Computed values

InSb (Cmcm, orthorhombic)
functional: r²SCAN+D3(BJ)
computed band gap E_g: 0.0 eV
lab value: InSb (zinc blende, F-43m): band gap = 0.24 eV

UAgSmO5 (P21/c, monoclinic)
functional: r²SCAN
remark: 4f levels left out
computed band gap E_g: 1.6 eV

Mn5Se8 (F-43m, cubic)
functional: HSE
computed band gap E_g: 0.0 eV

AuSn (R-3m, rhombohedral)
functional: HSE
remark: doubtful: it relaxed to a cell whose proportions differ from the given one's by over 8%
computed band gap E_g: 0.0 eV
lab value: AuSn (B8_1, P63/mmc): band gap = 0 eV (a metal, no gap)